Computed values

Formula  Space group  Case  Method  Remark  Result  measured
PdO2  R-3m, rhombohedral  -  DFT (PBE)  -  density ρ 5.42 g/cm^3; E_compound − E_competing phases -64 meV atom⁻¹; cohesive energy Ec 3.69 eV/atom  PdO2 (rutile, P42/mnm): density 7.44 g/cm³ (powder, pycnometric)
InGaN2  P-4m2, tetragonal  under uniaxial strain of -2.4% in the [001] direction  DFT (PBEsol)  -  Debye temperature ΘD from the average sound velocity 463.9 K  -
GaP with 1×10¹³ cm⁻³ Mg at +0.45% strain  -  -  VASP (r2SCAN)  the next with an even envelope  splitting ΔE to the next level 26.0 meV  -
MgSc2O4  Cmcm, orthorhombic  -  r2SCAN meta-GGA  -  enthalpy of formation -3.5 eV/atom  -
RbAlGe3O8  P42/m  -  r2SCAN+rVV10  -  bulk modulus 178 GPa  -
rutile MgF2  P4_2/mnm, tetragonal  under uniaxial strain of -2% in the [001] direction  DFT (PBEsol)  -  min. optical phonon freq. at Γ (imag. as negative) 76.38 cm^-1; Tr(κL)/3 at room temperature 21.14 W/(m·K); lattice thermal conductivity perpendicular to the c axis at room temperature 17.03 W/(m·K); lattice thermal conductivity parallel to c (300 K) 29.37 W/(m·K); mean κ_lat of the monoisotopic crystal at room temperature 21.43 W/(m·K)  unstrained MgF2 (P42/mnm): thermal conductivity 14.6 W/(m K) (329 K), thermal conductivity 21 W/(m K) (single crystal, in the basal plane), thermal conductivity 30 W/(m K) (single crystal, along c)
TiVO4  Imm2, orthorhombic  -  HSE06 hybrid DFT  -  Heyd–Scuseria–Ernzerhof (HSE06) energy gap Eg 1.20 eV  -
β-NbON  -  -  r2SCAN meta-GGA  -  theoretical direct band gap 2.12 eV  NbON (P21/c): band gap 2.1 eV (film)